{"formula": "BeCaPH", "sg": "P63mc, #186", "xc": "r2SCAN", "volume [Å³ per atom]": 14}
{"formula": "MgZrS2", "sg": "P63/mmc", "xc": "r2SCAN", "volume [Å³ per atom]": 18}
{"formula": "Pt3Th3As4", "sg": "I-43d, #220", "xc": "r2SCAN+rVV10", "volume [Å³ per atom]": 22}
{"formula": "Mo2FeFrO8", "sg": "C2/m, #12", "xc": "r2SCAN+U", "volume [Å³ per atom]": 19}
{"formula": "WUN2", "sg": "Pnma, #62", "xc": "r2SCAN", "largest atomic moment [μB]": 1.49, "magnetisation [T]": 0.45, "size of the spin polarisation at Fermi level [%]": 72, "lead of parallel spins over the best other order [meV per magnetic atom]": 23}
{"formula": "NbMo5Pt2", "sg": "P-4m2", "xc": "r2SCAN+rVV10", "calculated band gap [eV]": 0.0}
{"formula": "Hf2TiZrC2N2", "sg": "P4/mmm, #123", "xc": "r2SCAN+SOC", "density of states within about 0.4 eV of the Fermi level [states/eV per atom]": 0.249}
{"formula": "Zr2Zn", "sg": "I4/mmm, #139", "case": "(101)-oriented surface, t_film = 15.8 Å", "xc": "PBE", "mean distance to the nearest neighbour [Å]": 2.916, "distance between the film's outermost nuclei [Å]": 14.30, "shortest distance between two atoms [Å]": 2.875}
{"formula": "rock-salt sodium hydride", "xc": "PBE", "shear modulus (Hill average) [GPa]": 19.37, "Young's modulus (Hill average) [GPa]": 45.53, "elastic constant C11 [GPa]": 44.15, "elastic constant C12 [GPa]": 12.97, "elastic constant C44 [GPa]": 22.40}
{"formula": "RhNb", "sg": "P4/mmm, #123", "xc": "LAK", "energy of formation [eV per atom]": -0.4}
{"formula": "delafossite copper aluminum oxide", "sg": "R-3m, #166", "case": "16 GPa", "xc": "vdW-DF", "volume [Å³ per atom]": 10, "lab value": "CuAlO2 (R-3m) at ambient pressure: volume = 10.04 Å³/atom (diffraction)"}
{"formula": "LuIr3B", "sg": "P-6m2", "xc": "r2SCAN", "density [g/cm³]": 17.33, "energy above competing phases [meV/atom]": 113, "cohesive energy [eV/atom]": 7.03, "states at Fermi level [per eV per atom]": 0.76}
{"formula": "ScTl2LiCl6", "sg": "Fm-3m, #225", "xc": "r2SCAN+rVV10", "net moment [μB per atom]": 0.0}
{"formula": "CsCl-type AgLi", "xc": "PBEsol", "remark": "without LO-TO splitting", "top optical phonon [cm⁻¹]": 340}
{"formula": "Ta3Br8", "sg": "P-3m1, #164", "case": "nanosheet, thickness 1 layer", "xc": "PBE+D3(BJ)", "calculated band gap [eV]": 0.0}
{"formula": "CuK4F6", "sg": "I4/mmm, #139", "xc": "r2SCAN", "energy of formation [eV per atom]": -2.7}
{"formula": "CsFeO2", "sg": "Ima2", "xc": "HSE06", "volume [Å³ per atom]": 19}
{"formula": "cesium bismuth bromide perovskite", "xc": "PBE", "volume [Å³ per atom]": 42, "lab value": "volume = 38.79 Å³/atom (diffraction)"}
{"formula": "ordered Sc0.25Al0.75N", "sg": "P3m1, #156", "xc": "GW (G0W0 from PBE)", "calculated smallest direct gap [eV]": 4.463}
{"formula": "LiMnAs", "sg": "P4/nmm", "xc": "PBE", "remark": "not the ground state", "calculated band gap [eV]": 0.0}
{"formula": "hafnium oxide", "sg": "Pbcn, #60", "xc": "PBE", "energy of formation [eV per atom]": -3.4, "lab value": "HfO2 (monoclinic, P21/c): formation enthalpy = -1140 kJ/mol (298 K)"}
{"formula": "ordered Si0.5Ge0.5", "sg": "P-6m2, #187", "case": "biaxial ε∥ = +2.4%, (0001) plane", "xc": "GW (G0W0 from PBE)", "calculated smallest direct gap [eV]": 0.638}
{"formula": "BAsO3", "sg": "Cc", "xc": "a fit to the RPA's screening (on r2SCAN's bands)", "inverse range of the screening [Å⁻¹]": 1.33}
{"formula": "CdPrCsTe3", "sg": "Cmcm, #63", "xc": "HSE06", "remark": "4f levels left out", "calculated least direct gap [eV]": 2.22}
{"formula": "Sn2AcKO6", "sg": "Cm, #8", "xc": "r2SCAN", "lowest optical vibration [cm⁻¹]": 55, "width of negative permittivity between 30 and 330 cm⁻¹ [cm⁻¹]": 35}
{"formula": "WSSe", "sg": "R3m", "case": "sheet, 5 layers", "xc": "PBE+D3(BJ)", "cleavage energy [J/m²]": 0.7}
{"formula": "Ga2BeI4", "sg": "P1, #1", "xc": "r2SCAN+rVV10", "energy of formation [eV per atom]": -0.4}
{"formula": "Cu3OI", "sg": "Pm-3m", "xc": "PBEsol+D3(BJ)", "energy of formation [eV per atom]": -0.1}
{"formula": "NaSnN", "sg": "P63mc", "xc": "r2SCAN", "density [g/cm³]": 4.94, "energy above competing phases [meV/atom]": 1, "cohesive energy [eV/atom]": 3.22}
{"formula": "BeKB2N3", "sg": "Cmcm, #63", "case": "temperature: 300, bands: hse06, carriers: holes, doping: 19", "xc": "phonons at Γ and the response to a field (r2SCAN)", "static permittivity, as AMSET was given it": 6.9, "polar phonon's effective energy [meV]": 28}
{"formula": "Cr2CoAl2Si4", "sg": "I4/mmm", "xc": "r2SCAN", "shear modulus [GPa]": 145, "Young's modulus [GPa]": 345}
{"formula": "AlB2-type magnesium diboride", "sg": "P6/mmm, #191", "case": "5 GPa", "xc": "PBEsol", "density of states within about 0.2 eV of the Fermi level [states/eV per atom]": 0.228, "mean Fermi velocity [10⁵ m/s]": 8.515, "Drude plasma energy (mean over directions) [eV]": 7.251, "Drude plasma energy (in the basal plane) [eV]": 7.373, "Drude plasma energy (along c) [eV]": 7.000, "resistivity times mean free path, ρλ (mean over directions) [10⁻¹⁶ Ω m²]": 8.720, "lab value": "MgB2 (P6/mmm): plasma energy = 6.3 eV (roughly, along c, from the spectral weight below 1.7 eV, at room temperature, by ellipsometry and reflectivity, on a single crystal); MgB2 (P6/mmm) at ambient pressure: plasma energy = 6.3 eV (in the basal plane, 295 K, ellipsometry and reflectivity)"}